Computed values

compound	symmetry	system	method	remark	calculated band gap Eg [eV]	observed
Li3TaO4	Pm	-	DFT (PBEsol)	-	1.0	Li3TaO4 (alloy, Fm-3m): band gap = 4.65 eV
chalcopyrite CuInSe2	I-42d	-	PBE0	-	1.5	band gap = 1.01 eV (chalcopyrite, quoted experimental gap-composition relation)
Rh6IrGa	P4/mmm	-	HSE06 hybrid DFT	-	0.0	-
La3CuSiSe7	P63	-	HISS+SOC	-	2.5	-
Ta3Pd2	I4/mmm	ε_biax = +2% in the (001) plane	HSE06 hybrid DFT	-	0.0	-
Rb2PdF5	P4/mmm	-2.4% biaxial strain in the (100) plane	HSE06 hybrid DFT	-	0.0	-
InOF	Fddd	-	HSE06 hybrid DFT	-	3.1	-
CuGe2P3	Cc	-	HSE06 hybrid DFT	-	0.6	CuGe2P3 (phase not stated): band gap = 0.9 eV (298 K)
CaSn2S3	I4/mmm	-	HSE06 hybrid DFT	-	0.5	-
Cu4OF6	P1	-	HSE06 hybrid DFT	-	4.1	-
Ba2V3F12	P-1	-	r2SCAN+U	-	0.1	-
ZrMoGe2Sb2	P4mm	-	HISS	-	0.0	-
Ba4Nd2Cu2O9	P-4n2	-	HSE06 hybrid DFT	4f levels left out	3.6	-
Co(ClO4)2	R-3	-	HSE06 hybrid DFT	-	4.9	-
AuGeP	C2	-	r2SCAN meta-GGA	-	0.4	-
MgCdSe2	Amm2	-	DFT (PBEsol)	-	1.4	-